Simulation summary

Ba1 F6 Rb1 Rh1 (F-43m, cubic)
functional: GGA-PBEsol
shear modulus (Hill average): 19.05 GPa
Young's modulus (Hill average): 49.45 GPa
elastic constant C11: 70.75 GPa
elastic constant C12: 25.78 GPa
elastic constant C44: 17.06 GPa

O3 Ru1 Sr1 (P321, trigonal)
functional: r²SCAN
largest atomic moment: 0.69 μB
magnetisation: 0.00 T
lead of parallel spins over the best other order: -22 meV per magnetic atom
experiment: O3 Ru1 Sr1 (Pnma): ordered moment 1.4 μB (for Ru, neutron powder diffraction); O3 Ru1 Sr1 (orthorhombic, Pnma): saturation magnetisation 0.25 T (0 K)

Al2 Mg2 Se5 (P-3m1, trigonal), holes
functional: HSE06+SOC
Seebeck coefficient at 900 K (doping 1e+18 per cm³): 657 μV/K
Seebeck coefficient at 900 K (doping 1e+19 per cm³): 460 μV/K
Seebeck coefficient at 900 K (doping 1e+20 per cm³): 275 μV/K
Seebeck coefficient at 900 K (doping 1e+21 per cm³): 136 μV/K

HfZr2VN4 (P3m1)
functional: GGA-PBEsol
elastic constant C33: 544.7 GPa
elastic constant C44: 101.7 GPa
Poisson's ratio (Hill average): 0.285
longitudinal speed of sound in a polycrystal: 7.159 km/s
transverse speed of sound in a polycrystal: 3.928 km/s
elastic Debye temperature: 588.9 K

Ca1 O8 P2 Zr1 (I-4m2, tetragonal)
functional: r²SCAN
magnetic moment: 0.00 μB/atom

SrSnS3 (Pnma)
functional: r2SCAN+SOC
remark: The undoped crystal's own electrons and holes change the coefficient by 10 μV/K or more up to 10¹⁸ per cm³ at 900 K, and the second set's often at heavier doping and lower temperature too. Those values hang on the gap, and on giving electrons and holes the same relaxation time. r2SCAN usually makes a gap too narrow. HSE06 gives these bands a gap of 1.61 eV
undoped conductivity over relaxation time (600 K): 0.00024 ×10¹⁸ per Ω m s
undoped conductivity over relaxation time (900 K): 0.015 ×10¹⁸ per Ω m s

ordered Cu2Hg0.125Cd0.875SiS4 (Cm, monoclinic)
functional: HSE
formation energy: -0.64 eV/atom

C, Sb migration by the vacancy mechanism, diamond-cubic, on C's site, paired with a vacancy of C, charge -1
functional: r²SCAN
remark: r2SCAN's barrier changed by -0.91 eV from the smaller supercell to the larger, so it may not be converged in the cell's size; this method missed its lab check
migration barrier (in all three dimensions): 10.07 eV

Cs1 Cu1 F6 Rb1 (C2, monoclinic)
functional: r²SCAN
hole mass (along [101]): 4.9 m_e

Fr2LuInI6 (Fm-3m)
functional: r2SCAN+rVV10
electron effective mass: 0.42 m_e

NaAsP2O7 (P1)
functional: HSE06, on the structure from r2SCAN
electronic permittivity in HSE06: 2.88

ordered W0.75Mo0.25S2 (Pm, monoclinic), 2D sheet, layer count 1
functional: rev-vdW-DF2
cleavage energy: 0.37 J/m2

C1 O2 Ti6 (Pnnm, orthorhombic), point defect V_Ti^× (site 1 of 2), relative to the pure elements, supercell of 36 atoms
functional: r²SCAN
formation energy: 3.45 eV

Ca1 O8 V3 (C2/m, monoclinic)
functional: r2SCAN+U
elastic constant (C46): -5.7 GPa

Mn2VO5 (C2/c), at 600 K
functional: r2SCAN+U
frequency below which heat is carried in 100 nm grains (50%): 99 cm-1
frequency below which heat is carried in 100 nm grains (90%): 370 cm-1

Cs1 O8 P2 Ta1 (C2/m, monoclinic), conduction-band electrons
functional: HSE06+SOC
Seebeck coefficient at 600 K (doping 1e+18 per cm³): -668 μV/K
Seebeck coefficient at 600 K (doping 1e+19 per cm³): -470 μV/K
Seebeck coefficient at 600 K (doping 1e+20 per cm³): -275 μV/K
Seebeck coefficient at 600 K (doping 1e+21 per cm³): -112 μV/K

Ce1 Hg4 Mg2 Pu1 (R-3m, rhombohedral)
functional: r²SCAN
sizes of spin moments (with spin-orbit coupling, Ce): 1.00 μB
sizes of spin moments (with spin-orbit coupling, Pu): 4.94 μB

Al3 Ca3 Si5 Sr1 (P3m1, trigonal)
functional: r²SCAN
logarithmic mean energy of the phonons that couple in r2SCAN: 12.6 meV
London penetration depth without defects in r2SCAN: 70 nm
coherence length without defects in r2SCAN: 60 nm
spread of the superconducting gap over the Fermi surface in r2SCAN: 62 %
product of λ and the phonons' mean square energy in r2SCAN: 315 meV²

BaSr2CaSe4 (P2/m)
functional: r2SCAN+rVV10
rms displacement at 298 K (Ba, a): 0.094 Å
rms displacement at 298 K (Ba, b): 0.092 Å
rms displacement at 298 K (Ba, c): 0.095 Å
rms displacement at 298 K (Sr, a): 0.098 Å
rms displacement at 298 K (Sr, b): 0.097 Å
rms displacement at 298 K (Sr, c): 0.099 Å

Au2 Cd1 Sn1 (P21/m, monoclinic)
functional: r²SCAN
bulk modulus: 81 GPa

crystalline HfTi gate electrode on Al2O3, with 4.5 O/nm² at the interface
functional: r²SCAN
remark: a learned potential made the glass
work function of the parted electrode: 3.931 eV
unrelaxed work of separation: 2.838 J/m²

CuGaTeSe (Cc), at 600 K
functional: r2SCAN+rVV10
lattice thermal conductivity: 4.0 W/(m K)
isotopically pure lattice thermal conductivity: 4.0 W/(m K)
lattice thermal conductivity in 100 nm grains: 2.3 W/(m K)
lattice thermal diffusivity: 2.3 mm²/s
isochoric heat capacity: 1.70 MJ/(m³ K)
heat capacity weighted anharmonic linewidth percent of frequency: 3.9

Sc5RhPd4 (P4/mmm), neutral Sc-on-Pd antisite (14-fold site), 40-atom cell, from the pure elements
functional: r2SCAN+SOC
remark: doubtful: it includes the strain energy of another functional's geometry
formation energy: 2.61 eV

Hf3 In2 Zr2 (C2/m, monoclinic)
functional: r²SCAN
electrons per atom (filled shells, In 5p): 2.4
band centre from the Fermi level (filled shells, In 5p): -2.45 eV